Calculations on rhombohedral ScLiS2 [R-3m, No. 166] (at 2 GPa) with DFT (PBEsol) yield a lattice constant a of 3.620 Å, a lattice constant c of 17.77 Å, a density of 2.867 g/cm³, a mean distance to the nearest neighbour of 2.553 Å, a shortest distance from Li to its first shell of neighbours of 2.579 Å and a longest distance from Li to its first shell of neighbours of 2.579 Å. Experiment gives ScLiS2 (R-3m) at ambient pressure a = 3.687 Å (powder diffraction).

Calculations on rhombohedral TcMnO3 [R3c, No. 161] with PBE+U yield a density of 5.90 g/cm³.

With DD-r²SCANH with spin-orbit coupling, we obtain for rhombohedral SnLiBr3 [R3c, No. 161] a computed band gap of 4.44 eV.

Calculations on AlP3O9 [I-42d] with r²SCAN+rVV10 yield a volume of 16.0 Å³/atom. When AlP3O9 (P21/c) is measured, the volume is 13.98 Å³/atom (296 K, diffraction).

With DFT (r2SCAN), we obtain for hexagonal ordered K0.5Na0.5CaBO3 [P-6, No. 174] a volume of 13.1 Å³/atom.

Calculations on K3NaAu2As2 [P21/m] (gap: HSE06, wavelength: 1550, thickness: 500) with r²SCAN+rVV10 yield a computed Kane energy of the transition across the least direct gap of 0.00 eV.

Calculations on tetragonal YTlSe2 [I4/mcm, No. 140] with vdW-DF2 yield a formation energy of -1.37 eV/atom.

Calculations on tetragonal AlNaSiS4 [I-4, No. 82] with DFT (r2SCAN) yield a volume of 23.6 Å³/atom.

With MACE-MPA-0 (machine-learned potential), we obtain for orthorhombic Ni3PtFe4 [Cmmm, No. 65] a lowest optical phonon at the zone centre (negative if imaginary) of 108.7 cm⁻¹.

With DFT (r2SCAN), we obtain for orthorhombic V3Co3O8 [Imm2, No. 44] a density of 5.23 g/cm³, an energy above competing phases of 51 meV/atom, a cohesive energy of 5.63 eV/atom and a states at Fermi level of 0.24 per eV per atom.

With DFT (r2SCAN), we obtain for LaNi4F12 [Im-3] a volume of 13.1 Å³/atom.

With PBE0@PBE, we obtain for trigonal La2Se3 [P-3m1, No. 164] a computed smallest direct gap of 3.296 eV. Experiment gives La2Se3 (I-43d) a band gap of 2.3 eV.